Calculated properties

- InCsO2 (R-3m): mTASK (remark: doubtful) orientationally averaged effective hole mass (harmonic average) 1.162 m0
- Sr2Sn3O8 (C2/m): r²SCAN O a-axis RMS displacement at 298 K 0.084 Å, √⟨u_b²⟩ of O at 298 K 0.081 Å, u_rms of O along c at 298 K 0.082 Å
- Bi2TbTl3Te6 (C2/m): r2SCAN+rVV10 average volume per atom 34.7 Å³/atom
- BaMg3C4O12 (R32), neodymium-on-barium substitution (NdBa): HSE06 (remark: 4f levels left out) ε(−/+) − Ev 5.12 eV, Ec − ε(−/+) 1.69 eV, ε(2−/−) − Ev 5.92 eV, Ec − ε(2−/−) 0.90 eV, ε(3−/2−) − Ev 6.34 eV, Ec − ε(3−/2−) 0.47 eV
- Ni2MnTi3P6O24 (R3): r2SCAN+U convex hull distance ΔE_hull 36 meV per atom, mass density 3.38 g/cm3
- CuBaTeF (P2_1/m), treated as non-magnetic: r2SCAN+rVV10 calculated electronic band gap 1.32 eV [measured: CuBaTeF (P4/nmm): band gap 2.3 eV]
- columbite-type magnesium metavanadate, aluminum-on-magnesium substitution (Al_Mg), in the growth environment that most promotes this defect: r2SCAN with HSE06 band edges (remark: further charges may be stable) energy of defect formation with the Fermi level at the gap centre -0.20 eV
- BaSiP2 (C2/c): r²SCAN calculated electronic band gap 1.02 eV
- Ag2InSbSe4 (Cccm): SevenNet-0 (machine-learned potential) maximum zone-centre phonon frequency ω_max of the modelled cell 151.1 cm⁻¹, relative energy vs. I-4m2 ordering -8.549 meV per atom
- InLa5 (P-62m): r²SCAN average volume per atom 34.0 Å³/atom
- K3B6O10Br (R3m), barium-on-potassium substitution (BaK), in the growth environment that most promotes this defect: r2SCAN with HSE06 band edges energy of defect formation with the Fermi level at the gap centre -0.01 eV
- cubic RuSi (100) with a trirutile MgSb2O6 (100) overlayer: r2SCAN+rVV10 work of separation per unit area 2.51 J m-2, shortest interatomic distance across the interface 1.65 Å, interfacial dipole energy 1.18 eV
- Hf5Ta4 (P-3m1): PBEsol mass density 15.16 g/cm3, average nearest-neighbor distance ⟨dNN⟩ 2.797 Å, a 4.797 Å, lattice parameter c 8.883 Å, ⟨d⟩ from the Hf site to its 8 NNs 2.970 Å
- (0 0 1)-oriented MoW6 surface (I4/mmm), 11.0 Å thick: EAM (force field) surface formation energy 2.99 J m-2
- C22H18Ag4N4O8 (P-1): r2SCAN+rVV10 C45 1.1 GPa, C46 1.0 GPa, C56 0.7 GPa
- Pd14NiSb (Amm2): r²SCAN Sb quadrupolar coupling constant CQ (absolute value) 64.0 MHz, maximum antimony nuclear quadrupole resonance (NQR) frequency 18.9 MHz
- Au3Ca2Sr (Cmmm): r²SCAN electron occupation of the 5d subshell per gold atom 9.9, band center ε_5d − EF of occupied Au states -4.70 eV
- WEr2O6 (P2/c): r²SCAN bulk modulus K 178 GPa
- Cu2NaPSe4 (I-42m): PBEsol (remark: doubtful) mean electronic dielectric constant ε∞ 10.03, directionally averaged long-wavelength refractive index 3.166
- (0 0 1)-oriented CuCd2P2O8 surface (P-1), 13.0 Å thick: PBEsol+DMFT highest long-lived on-site d-electron moment in the paramagnetic (PM) phase 0.860 Bohr magnetons, largest instantaneous d-shell magnetic moment 0.938 Bohr magnetons
- InCo2Ge (Fm-3m): r2SCAN+SOC N(E) within ~0.2 eV of EF 0.379 states/eV per atom, largest on-site spin moment 0.936 Bohr magnetons, largest orbital moment magnitude on any atom 0.035 Bohr magnetons
- tetragonal Ca2ZnN2 (001)/tetragonal BaHfN2 (001) heterostructure: r2SCAN+rVV10 with HSE06 band edges valence-band edge of Ca2ZnN2 above that of BaHfN2 -0.12 eV, conduction-band edge of Ca2ZnN2 above that of BaHfN2 -0.66 eV
- Fe2CsGeI8 (P1): r2SCAN+U+rVV10 average Bader volume per Cs atom 41.6 Å3, average Bader volume per Fe atom 15.3 Å3, average Bader volume per Ge atom 19.6 Å3, average Bader volume per I atom 49.4 Å3
- LaPtAl (Pnma): r²SCAN Al a-axis RMS displacement at 298 K 0.095 Å, √⟨u_b²⟩ of Al at 298 K 0.099 Å, u_rms of Al along c at 298 K 0.095 Å
- FeMnLaGe2 (I-4m2): r²SCAN DOS(EF) 0.20 per eV per atom
- Sr8Ni3N8 (C2/m): r²SCAN electron occupation of the 3d subshell per nickel atom 8.3, DOS-weighted average of E − E_VBM over occupied Ni 3d states -3.20 eV, electron occupation of the 2p subshell per nitrogen atom 4.6, DOS-weighted average of E − E_VBM over occupied N 2p states -2.41 eV
- GaNbP2O12S (Cc): r²SCAN Nb quadrupolar coupling constant CQ (absolute value) 48.7 MHz, maximum niobium nuclear quadrupole resonance (NQR) frequency 7.79 MHz, EFG Vzz (S) -2.59 ×10²¹ V/m², EFG asymmetry parameter η at the S site 0.45, S quadrupolar coupling constant CQ (absolute value) 4.34 MHz, maximum sulfur nuclear quadrupole resonance (NQR) frequency 2.24 MHz
- AsP (C2/m), silicon-on-phosphorus substitution (SiP), in the growth environment that most promotes this defect: r2SCAN+rVV10 with HSE06 band edges (remark: further charges may be stable) energy of defect formation with the Fermi level at the gap centre 0.80 eV
- (0 0 1)-oriented AgBa surface (Pnma), Ag-terminated, with Ba beneath: r²SCAN work function φ 2.30 eV
- P-3m1 Ba3MgNb2O9(0001) on R3m MoS2(0001): r2SCAN+rVV10 with HSE06 band edges valence-band edge of Ba3MgNb2O9 above that of MoS2 0.503 eV, conduction-band edge of Ba3MgNb2O9 above that of MoS2 3.35 eV
- Bi2SrO4 (C2/m), at 2 gigapascals: rev-vdW-DF2 electron effective mass m* 0.45 m0
- double perovskite WMnCa2O6: r2SCAN+U shear modulus μ 70 GPa, modulus of elasticity in tension 180 GPa